When CoAsS (cobalt arsenic sulfide) [P2$_{1}$3] is calculated with DFT (r2SCAN), the V/N is 14.3 Å3/atom. When CoAsS (Pca21) is measured, the volume is 14.49 Å³/atom (diffraction). We ran DFT (r2SCAN) on MgAg$_{4}$ [Immm] and found that its maximum ρλ over the transport axes is 10.2 ×10⁻¹⁶ Ω m². When Li$_{7}$TaO$_{6}$ [R3] (+4.5% [11$\bar{2}$0]/[1$\bar{1}$00] shear strain) is calculated with HSE06+BSE, the lowest direct exciton binding energy is 1.875 eV, the E$_{X}$ (lowest bright state) is 4.724 eV and the real part of the complex refractive index at 589 nm with excitonic effects is 1.953. When AgMgCrF$_{6}$ [P$\bar{3}$1c] is calculated with r2SCAN+U, the bulk modulus is 57 GPa. We ran DFT (r2SCAN) on SrPdAu4 [F-43m] and found that its wavelength of the reflectance dip is 460 nm and its reflectance R(λ$_{dip}$) is 48 %. When Cu$_{2}$BeSnTe$_{4}$ [I$\bar{4}$] is calculated with r2SCAN+rVV10 and r2SCAN, the maximum squared thickness-shear coupling factor is 0.1 %, the maximum effective transverse piezoelectric coefficient e$_{31}$,f is 0.10 C/m2 and the largest piezoelectric energy harvesting (PEH) figure of merit is 0.1 GPa. When SrAuZn$_{11}$ [C2/m] is calculated with DFT (r2SCAN), the Re(ε) at 633 nm is -17 and the imaginary part of the dielectric function at 633 nm is 26. When CaTbCuSe3 [Cmcm] is calculated with DFT (r2SCAN) (remark: 4f levels left out), the E_above_hull is 0.0 meV per atom and the ρ$_{calc}$ is 5.92 g/cm³. We ran DFT (r2SCAN) on Ni5Pt6Sn [Immm] and found that its EFG V$_{zz}$ (Sn) is 3.93 ×10²¹ V/m² and its asymmetry parameter η of the Sn EFG tensor is 0.80. When Rh$_{2}$Be$_{7}$ [Cmcm] is calculated with DFT (r2SCAN), the Rh-4d N(E$_{F}$) per eV per Rh atom is 0.55. We ran r2SCAN+rVV10 on KC$_{6}$O$_{3}$NH$_{2}$Cl$_{2}$ [P$\bar{1}$] and found that its K 3p orbital occupancy per atom is 6.0, its centroid of the occupied K 3p PDOS (E$_{VBM}$ = 0) is -12.51 eV, its C 2p orbital occupancy per atom is 2.5, its centroid of the occupied C 2p PDOS (E$_{VBM}$ = 0) is -5.58 eV, its O 2p orbital occupancy per atom is 4.5 and its centroid of the occupied O 2p PDOS (E$_{VBM}$ = 0) is -4.04 eV. We ran DFT (r2SCAN) on RhAuIn$_{4}$(100) surface [P4/mmm] (top layer a half-occupied layer of AuIn$_{2}$, then RhIn$_{2}$) and found that its mean tensile surface stress (τ$_{11}$ + τ$_{22}$)/2 is 0.9 N/m.